r2SCAN predicts that Sc4GeSiC2 (space group P-6m2) has a V/N of 16.5 Å3/atom.
r2SCAN predicts that AgGe$_{2}$Y$_{6}$ (space group P-62m) has a V/N of 26.5 Å3/atom.
OFR2 predicts that CHf$_{3}$P$_{2}$ (space group Immm) has a V/N of 15.9 Å3/atom.
r²SCAN+SOC predicts that Cu$_{2}$Ga$_{2}$HfZr (space group P-3m1) (1:1 superlattice) has a V/N of 16.2 Å3/atom.
PET-OMAD-S (machine-learned potential) gives Ir$_{5}$W (space group Cmmm) a V/N of 14.3 Å3/atom.
SevenNet-l3i5 (machine-learned potential) gives O$_{3}$S$_{3}$Ti$_{4}$ (space group C2) a V/N of 14.4 Å3/atom.
PBEsol gives Pd$_{5}$Sn (space group C2) (remark: doubtful: it relaxed to a cell whose proportions differ from the given one's by over 8%) a V/N of 15.3 Å3/atom.
As measured, FePt3 (Pm-3m) has a volume of 14.42 Å³/atom (diffraction). HSE12s gives FePt3 (space group I4/mmm) (remark: doubtful) a V/N of 14.8 Å3/atom.
PET-OMat-S (machine-learned potential) gives CoSiSr (space group P4/nmm) a V/N of 23.1 Å3/atom.
Experiment gives P2Se6Sn2 (P21/c) a volume of 25.25 Å³/atom (diffraction). PBE predicts that P$_{2}$Se$_{6}$Sn$_{2}$ (space group P2$_{1}$/c) has a V/N of 27.2 Å3/atom.
r2SCAN predicts that B3PAsSb (space group Imm2) (at 9 GPa) has a V/N of 13.5 Å3/atom.
r2SCAN gives Ta8Zn11 (space group P-6m2) (no spin) a V/N of 15.0 Å3/atom.
OFR2 gives BiPSc$_{2}$ (space group P6$_{3}$/mmc) (+0.5% biaxial strain parallel to (11-20)) a V/N of 22.2 Å3/atom.
Experimentally, Ca2SiO4 (P21/c) has a volume of 12.36 Å³/atom (diffraction). PBE0 gives K2NiF4-type Ca2SiO4 (space group I4/mmm) a V/N of 10.6 Å3/atom.
r2SCAN predicts that Al$_{5}$CoIr$_{4}$ (space group P4/mmm) (+1.2% biaxial strain parallel to (001)) has a V/N of 13.2 Å3/atom.
In the lab, AgF (Fm-3m) shows a volume of 14.89 Å³/atom (diffraction). r2SCAN predicts that rock-salt AgF (space group Fm-3m) has a V/N of 14.9 Å3/atom.